Simulation summary

We ran r2SCAN+rVV10 on monoclinic Cs3KTh2Te6 (space group C2/m, no. 12) and found that its nearest neighbours (Th–Te) is 2.97 Å, its nearest neighbours (K–Te) is 3.44 Å and its nearest neighbours (Cs–Te) is 3.68 Å.
When NaFeF3 (space group Pnma) is calculated with hybrid DFT (HSE06), the sizes of the largest moments within atomic spheres (Fe) is 3.44 μB. When it is measured, the ordered moment is 4.242 μB (for Fe, powder neutron diffraction).
When orthorhombic CaCuO2 (space group Cmcm, no. 63) is calculated with r2SCAN+U, the net moment is 0.00 μB/atom.
We ran r2SCAN with spin–orbit coupling on holes in the valence band of tetragonal SrGaAlS4 (space group P4/nbm, no. 125) and found that its Seebeck coefficient at 900 K (doping 1e+18 per cm³) is 759 μV/K, its Seebeck coefficient at 900 K (doping 1e+19 per cm³) is 560 μV/K, its Seebeck coefficient at 900 K (doping 1e+20 per cm³) is 362 μV/K and its Seebeck coefficient at 900 K (doping 1e+21 per cm³) is 168 μV/K.
When tetragonal Au2CuSbS4 (space group I-42m, no. 121) (in the Ag2CuSbS4 lattice) is calculated with DFT (r2SCAN), the lowest optical phonon at the zone centre (negative if imaginary) is -53.39 cm⁻¹.
When tetragonal V2CuGa (space group P4/mmm, no. 123) is calculated with DFT (r2SCAN), the electrons per atom (filled shells, Ga 4p) is 2.7 and the band centre from the Fermi level (filled shells, Ga 4p) is -3.19 eV.
We ran DFT (r2SCAN) on EuAuGe (space group Imm2) and found that its electrons per atom (filled shells, Eu 5d) is 1.7, its band centre from the Fermi level (filled shells, Eu 5d) is -3.68 eV, its electrons per atom (filled shells, Eu 4f) is 6.8, its band centre from the Fermi level (filled shells, Eu 4f) is -0.43 eV, its electrons per atom (filled shells, Au 5d) is 9.6 and its band centre from the Fermi level (filled shells, Au 5d) is -5.24 eV.
When D1a WNi4 is calculated with DFT (r2SCAN), the density is 12.24 g/cm³, the mean distance to the nearest neighbour is 2.509 Å, the lattice constant a is 5.684 Å, the lattice constant c is 3.515 Å and the mean distance from the Ni site to its 12 nearest neighbours is 2.523 Å. In the lab, WNi4 (I4/m) shows a = 5.73, c = 3.533 Å (β, D1a MoNi4-type).
When orthorhombic PtInGa2 (space group Cmcm, no. 63) is calculated with DFT (r2SCAN), the unscreened plasma energy of free electrons is 5.44 eV, the least unscreened plasma energy over polarisations is 4.88 eV, the lowest plasmon is 14.64 eV, the plasmonic quality −ε1/ε2 at 633 nm is 0.10, the sunlight absorbed by an opaque piece is 34 % and the daylight through a 10 nm film is 12 %.
We ran DFT (r2SCAN) on LaNiRhSnP (space group P4/nmm) and found that its absorption of a small sphere in water (400 to 700 nm) is 20 μm²/μm³ and its absorption of a small sphere in water (700 to 1350 nm) is 8.0 μm²/μm³.
We ran an independent-particle absorption spectrum (r2SCAN, shifted to HSE06's gap) on orthorhombic yttrium(III) telluride (Y2Te3) (space group Fddd, no. 70) and found that its computed height of the onset of absorption above the band gap is 0.85 eV.
We ran r2SCAN+rVV10 on a Pm-3m Sc3InN(100)/Im-3m Mo(100) stack, fit 4 and found that its work of separation is 3.70 J/m², its shortest distance across is 2.24 Å and its contact potential is -0.635 eV.
When amorphous Al70La16Sr14 oxide is calculated with DFT (r2SCAN) (remark: a learned potential made the glass), the static dielectric constant is 11.945.
We ran hybrid DFT (HSE06) on rhombohedral In2(CN2)3 (space group R-3c, no. 167) and found that its computed least direct gap is 3.37 eV.
When Ti3Fe2Ga (space group P4/mmm) is calculated with DFT (r2SCAN), the nearest neighbours (Ti–Fe) is 2.55 Å and the nearest neighbours (Ti–Ga) is 2.73 Å.
When tetragonal MnAl5 (space group I4/mcm, no. 140) is calculated with DFT (r2SCAN), the electrons per atom (filled shells, Mn 3d) is 6.0, the band centre from the Fermi level (filled shells, Mn 3d) is -2.05 eV, the electrons per atom (filled shells, Al 3p) is 2.1 and the band centre from the Fermi level (filled shells, Al 3p) is -3.68 eV.